DFT results

| Compound | Space group | System | experiment | Functional | Remark | Theoretical band gap [eV] |
|---|---|---|---|---|---|---|
| Bi1 Cu1 Sn1 | F-43m, cubic | external pressure of 3 GPa | - | DFT (r2SCAN) | - | 0.00 |
| Ca3WO6 | R-3 | - | Ca3WO6 (P21/c): band gap 3.6 eV (powder, diffuse reflectance) | hybrid DFT (HSE06) | - | 4.90 |
| Na3 Pa1 S8 Y3 | R-3m, rhombohedral | - | - | hybrid DFT (HSE06) | - | 1.74 |
| NaInSn2 | P212121 | - | - | r2SCANh | - | 0.71 |
| Mo12 Pb3 Rh1 | Fm-3, cubic | - | - | DFT (r2SCAN) | - | 0.00 |
| Ag3GeF8 | C222 | - | - | hybrid DFT (HSE06) | - | 0.00 |
| Na1 S4 Ti1 U1 | Imma, orthorhombic | - | - | hybrid DFT (HSE06) | - | 1.53 |
| Tb5Br8 | C2/m | - | - | hybrid DFT (HSE06) | 4f levels left out | 0.00 |